compound  space group  system  functional  remark  result  experimental value
Ag2CrO2(PO4)  C2/m  -  r2SCAN+U  -  first-order pressure coefficient of the electronic gap -4.9 meV/GPa; calculated dE_g/d ln V 0.37 eV; calculated volume deformation potential of the minimum direct band gap -0.47 eV; incompressibility K 75.3 GPa  -
non-crystalline Mg-Si-Ta-O-N (cation ratio Mg:Si:Ta = 45:40:15, N/(N+O) = 0.08)  -  -  DFT-r2SCAN  a learned potential made the glass  formation energy per atom (ΔE_f) -2.769 eV per atom  -
TaTi3Si2Ge2  Pm  -  DFT-HSE06  -  density of electronic states g(E) within roughly 0.2 eV on either side of the Fermi level 0.398 states/eV per atom  -
TiV5  C2/m  (11-2) surface  DFT-PBEsol  -  work function Φ 4.7 eV  -
La₂YMgFe  P4/mmm, No. 123  -  DFT-r2SCAN  -  incompressibility K 37.1 GPa  -
NbPd₅Al₄  P4/mmm, No. 123  -  DFT-r2SCAN  metallic, and in good metals electrons carry most of the heat  bulk-to-shear modulus ratio 2.81; longitudinal speed of sound 5.62 km s⁻¹; transverse sound velocity 2.76 km s⁻¹; average elastic wave velocity v_m 3.10 km s⁻¹; T_D 378 K; amorphous limit of the lattice thermal conductivity 1.0 W m-1 K-1  -
Ti6Nb2VZn3  Cmmm  -2.4% biaxial strain in the (001) plane  SOGGA11  -  atomic volume 17 Å³ per atom  -
SbF3  P4212  no spin  DFT-r2SCAN  -  atomic volume 22 Å³ per atom  SbF3 (Ama2): volume 16.76 Å³/atom (diffraction)